Reported measurements

- LiSiBO4 (I-4, 14 atoms per cell, single crystal, single-crystal diffraction): unit cell volume (experimental) 130 Å³, or 9.29 Å³ per atom
- TmPO4 (I41/amd, 24 atoms per cell, diffraction): unit cell volume (experimental) 278.9 Å³, or 11.62 Å³ per atom
- In2Se3 (α (rhombohedral), R3m, 15 atoms per cell, hexagonal axes): unit cell volume (experimental) 403.5 Å³, or 26.90 Å³ per atom
- LiLa2RuO6 (P21/c, 20 atoms per cell, diffraction): unit cell volume (experimental) 244 Å³, or 12.20 Å³ per atom
- Nb(FeGe)6 (P6/mmm, Z = 1, 300 K, powder neutron diffraction): unit cell volume (experimental) 174.5 Å³, or 13.42 Å³ per atom
- NdTa7O19 (P-6c2, 54 atoms per cell): unit cell volume (experimental) 668.7 Å³, or 12.38 Å³ per atom
- InY (CsCl type, Pm-3m, Z = 1, 298 K): unit cell volume (experimental) 55.13 Å³, or 27.57 Å³ per atom
- Cs2NiH2C4N4O (P61, 84 atoms per cell, 100 K, diffraction): unit cell volume (experimental) 1497 Å³, or 17.82 Å³ per atom
- BaTiO3 (tetragonal perovskite, P4mm, 5 atoms per cell, 298 K): unit cell volume (experimental) 63.52 Å³, or 12.70 Å³ per atom
- Eu4Bi2O (I4/mmm, 14 atoms per cell): unit cell volume (experimental) 426.2 Å³, or 30.44 Å³ per atom
- SmCoO3 (Pnma, 20 atoms per cell, diffraction): unit cell volume (experimental) 211.9 Å³, or 10.59 Å³ per atom
- C5N4 (R3c, hexagonal axes, Z = 6): unit cell volume (experimental) 826.7 Å³, or 15.31 Å³ per atom